Simulation summary

Formula & Space group & Functional & Remark & Result & measured \\
\hline
Ti3PtO (titanium platinum oxide) & I4/mcm & DFT-r2SCAN & - & net magnetization 0.18 T; spin polarisation at the Fermi level 37 % & - \\
Cr4GeSiC2 & P-6m2 & DFT-r2SCAN & - & net magnetization 0.20 T; spin polarisation at the Fermi level 28 % & - \\
CsCr(SO4)2 & C2/m & r2SCAN+U & the magnetic order is undecided & net magnetization 0.19 T & CsCr(SO4)2 (P-3): saturation moment per atom = 0.25 μB (powder, 1.8 K, magnetisation against field) \\
Cs2TlVOF5 & I4mm & r2SCAN+U & - & net magnetization 0.060 T & - \\
Y10Si6B & P-31m & DFT-r2SCAN & - & net magnetization 0.015 T; spin polarisation at the Fermi level 21 % & - \\
Ta-V-Mo-Fe compound TaVMoFe & F-43m & DFT-r2SCAN & - & net magnetization 0.14 T; spin polarisation at the Fermi level 14 % & - \\
Mn-Cu-Ga-Al compound MnCuGaAl & Pmmm & DFT-r2SCAN & - & net magnetization 0.64 T; spin polarisation at the Fermi level -26 % & - \\
K4Fe3F12 (potassium iron fluoride) & C2/m & r2SCAN+U & - & net magnetization 0.26 T & K4Fe3F12 (R-3m): net moment = 0.285 μB/atom (at 10 K, by magnetisation and neutron diffraction, on a powder) \\